DFT results

[r²SCAN] CuZn₃₅O₃₆ in P3m1: mass density = 5.72 g/cm^3, signed distance to the hull of all other phases (positive above) = 12 meV per atom, atomisation energy per atom = 3.79 eV atom⁻¹
[r²SCAN] Ca₃Ga₃TaSi₂O₁₄ in P321: root-mean-square displacement of calcium along the c axis at 298 K = 0.099 angstrom, rms displacement of Ca perpendicular to c at 298 K = 0.139 angstrom, root-mean-square displacement of gallium along the c axis at 298 K = 0.076 angstrom, rms displacement of Ga perpendicular to c at 298 K = 0.081 angstrom, root-mean-square displacement of tantalum along the c axis at 298 K = 0.065 angstrom, rms displacement of Ta perpendicular to c at 298 K = 0.074 angstrom
[r2SCAN+rVV10] C6H8Cl2N2O2Zn in Pc: elastic stiffness constant C11 = 35.2 GPa, elastic stiffness constant C12 = 9.8 GPa, elastic stiffness constant C13 = 18.9 GPa, elastic stiffness constant C22 = 21.4 GPa, elastic stiffness constant C23 = 9.6 GPa, elastic stiffness constant C33 = 29.7 GPa
[r2SCAN+U] huntite-type YFe₃(BO₃)₄ in R32: valence-band hole effective mass within the ab plane = 3.2 m_e, hole mass parallel to the c-axis = 4.7 m_e
[r2SCAN+U] HoCoB₅O₁₀ in P2₁/c: average volume per atom = 8.8 Å³ per atom; vs measured: volume 8.87 Å³/atom (diffraction)
[r²SCAN] C₂₄H₃₇AuCl₄O₁₀ in P1̄: r2SCAN-calculated gap in the absence of spin-orbit effects = 0.41 eV
[r²SCAN] HfNbSb in Pnma: partial DOS of Hf 5d states at EF per eV and Hf atom = 0.58, partial DOS of Nb 4d states at EF per eV and Nb atom = 0.60, partial DOS of Sb 5s states at EF per eV and Sb atom = 0.012, partial DOS of Sb 5p states at EF per eV and Sb atom = 0.080
[r²SCAN] LaY₂Cu₂Ga₂ in R3̄m: σ_abs/V for a small spherical nanoparticle in water at λ = 400–700 nm = 18 μm²/μm³, σ_abs/V for a small spherical nanoparticle in water at λ = 700–1350 nm = 5.1 μm²/μm³
[HSE] SnS2 in P63/mmc: calculated minimum direct energy gap = 2.53 eV, calculated fundamental gap including spin–orbit effects = 2.25 eV, calculated minimum direct band gap with spin-orbit coupling = 2.52 eV; vs measured: SnS2 (P-3m1): smallest direct gap 2.88 eV (optical measurement), band gap 2.34 eV (indirect absorption edge at 5-300 K)
[r2SCAN+U] Fe5Nb(PO4)6 in R3: average volume per atom = 12.3 Å³ per atom
[r²SCAN] TaPtCuZn in F4̄3m, (110) slab, 8.7 Å thick layer: surface formation energy = 2.02 J/m2
[r²SCAN] Zr3Co in Cmcm: average volume per atom = 19.9 Å³ per atom; vs measured: volume 19.83 Å³/atom (diffraction)
[r²SCAN] cubic HfV₂O₇ in Pa3̄, Va_O⁰ center, Wyckoff position 24d at (0.06, 0.7, 0.41), in the O-rich limit: formation energy before relaxation = 5.88 eV, net moment change = 2 μ_B
[r²SCAN] Pt₂Ag₄Au₃ in P1̄: free-carrier plasma energy without interband screening = 6.50 eV, minimum unscreened plasma energy over polarizations = 6.24 eV, plasmonic FOM (−Re ε/Im ε) at 633 nm = 0.57, opaque-surface solar absorptance α_sol = 32 %, visible light transmittance of a 10 nm film = 31 %, hyperbolic bandwidth = 0.00 eV
[r²SCAN] BaFeCoAs₂ in I4̄m2: number of 4s electrons per arsenic atom in filled states = 1.7, EF-referenced center of mass of the occupied As 4s partial DOS = -11.56 eV, number of 4p electrons per arsenic atom in filled states = 4.3, EF-referenced center of mass of the occupied As 4p partial DOS = -3.61 eV
[HSE] Ba2V2Te2O11 in P21/m, (001) surface, ending in O over V, 2 O, O, BaO and 2 Te, from the bulk band edges: conduction band minimum below the vacuum level = 4.21 eV